Computed values

compound & space group & system & experiment & functional & remark & result \\
\hline
zinc-blende CuCl & F-43m & - & zone-centre LO phonon = 207 cm⁻¹ (zincblende) & r2SCAN & - & strongest infrared line 156 cm-1; strongest infrared line's intensity 136 km/mol; total infrared intensity 136 km/mol; highest polar longitudinal frequency 194 cm-1 \\
GaAl2P3 & I-4m2 & +2.4% uniaxial strain along [001] & - & GFN1-xTB (tight binding) & - & volume 21.9 Å³/atom \\
C24H46Cl2P2Pd & P-1 & - & - & r²SCAN+rVV10 & - & electron density of states mass 2.7 m_e; effective density of conduction states at 300 K 1.1e+20 per cm³; distance to the next conduction band 2.00 eV; hole density of states mass 23 m_e; effective density of valence states at 300 K 2.7e+21 per cm³; distance to the next valence band 0.10 eV \\
calomel (HgCl) & - & - & band gap = 3.5 eV & rev-vdW-DF2 & - & calculated band gap 2.12 eV \\
Ba2Cu2AsP & P-6m2 & - & - & r2SCAN & - & permittivity at 633 nm (ε1) 13; permittivity at 633 nm (ε2) 13 \\
Ca2BiHfO6 & R3 & - & - & r2SCAN & - & spontaneous polarisation 55.6 μC/cm²; switching barrier upper bound 33.4 meV/atom; polar well depth upper bound 26.8 meV/atom; ideal switching field upper bound 20.1 MV/cm; non-polar reference's energy above the crystal 26.8 meV/atom \\
BaCaZnTe3 & Cmcm & - & - & HSE06 + SOC & - & undoped Seebeck coefficient (900 K) -346 μV/K \\
Y4PdBi & P2_1/m & - & - & r2SCAN & - & states at the Fermi level 0.72 per eV per atom \\
ordered GeTe0.5Se0.5 & R3m & N substitutional on Te (N_Te), in the growth that favours it most & - & r²SCAN+rVV10 with HSE06 band edges & - & formation energy with Fermi level in mid gap 1.95 eV \\
La2Au2Zn & C2/m & - & - & r2SCAN & - & plasma frequency 2.76 eV; rms Fermi velocity 2.83 ×10⁵ m/s; resistivity times mean free path 20.4 ×10⁻¹⁶ Ω m²; lowest plasma frequency 2.53 eV; highest plasma frequency 2.88 eV; resistivity times mean free path along best axis 18.8 ×10⁻¹⁶ Ω m² \\
Zr3AsP2 & P6_3/mmc & - & - & r2SCAN & - & electrons per atom (filled shells, P 3p) 3.8; band centre from the Fermi level (filled shells, P 3p) -4.27 eV \\
AgFe(CO3)2 & R-3 & at 300 K & - & r²SCAN+U & - & frequency below which heat is carried in 100 nm grains (50%) 70 cm-1; frequency below which heat is carried in 100 nm grains (90%) 205 cm-1 \\
Gd3Ga5O12(110) [Ia-3d] on Ba2ZnN2(110) [I4/mmm] & - & - & - & r²SCAN+rVV10 & - & work of separation 1.69 J/m²; shortest distance across 1.95 Å; interface dipole 0.81 eV \\
NiSi(111) [Pnma] on CdSe(100) [F-43m] & - & - & - & r²SCAN+rVV10 & this method failed a lab check: work of separation & work of separation 1.22 J/m² \\
alpha-AgGaO2 & R-3m & - & bulk modulus = 172 GPa (delafossite, powder, high-pressure X-ray diffraction) & r²SCAN+D4 & - & bulk modulus 165 GPa \\
AuBrF6 & P2_1 & - & - & r2SCAN & - & refractive indices for light polarised (at θ = 58° from z and φ = 180° from x) 1.494; refractive indices for light polarised (at θ = 32° from z and φ = 0° from x) 1.681; refractive indices for light polarised (along b) 1.851 \\
HfN(100)/single-layer arsenene & - & - & - & r²SCAN+rVV10 & the sheet didn't stay whole & unrelaxed work of separation 1.838 J/m²; spacing 2.826 Å; work function of the contact 2.302 eV; change of vacuum level on adding the sheet 1.619 eV \\
HfPdPtAu & I-4m2 & - & - & r2SCAN & - & calculated band gap 0.00 eV \\
Ca3Cu2Au4 & C2/m & - & - & r2SCAN & metallic, and in good metals electrons carry most of the heat & bulk over shear modulus 3.06; longitudinal sound speed 3.34 km/s; transverse sound speed 1.59 km/s; mean sound speed 1.79 km/s; Debye temperature 193 K; minimum lattice thermal conductivity 0.47 W/(m K) \\
BaLaCuO2(BO3) & P4bm & - & - & HSE06 & - & sizes of the largest moments within atomic spheres (Cu) 0.68 μB \\
Hf2AlN MAX phase & - & - & - & r2SCAN & - & states at Fermi level with spin-orbit coupling 0.32 per eV per atom; cohesive energy with spin-orbit coupling 6.28 eV/atom \\
Ag2TeI4 & I4/m & (100)-oriented surface, 8.0 Å film & - & N12-SX & - & surface ionization energy 6.43 eV \\
Sr3Cu2Al9 & Immm & - & - & r2SCAN & - & elastic constant (C44) 51.9 GPa; elastic constant (C55) 51.2 GPa; elastic constant (C66) 47.5 GPa \\
K2TlNbO4 & I-42m & - & - & PBEsol & - & volume 19.8 Å³/atom \\